According to r2SCAN meta-GGA, wulfenite (PbMoO4) (I41/a) has an isochoric molar heat capacity at 50 K of 37.8 J/(mol K), an isochoric molar heat capacity at 100 K of 67.8 J/(mol K), an isochoric molar heat capacity at 200 K of 100.2 J/(mol K), an isochoric molar heat capacity at 298 K of 117.0 J/(mol K), an isochoric molar heat capacity at 600 K of 138.0 J/(mol K) and an isochoric molar heat capacity at 1000 K of 145.2 J/(mol K). Experimentally, PbMoO4 (I41/a) has a heat capacity of 119 J/(mol K) (298.15 K, adiabatic calorimetry).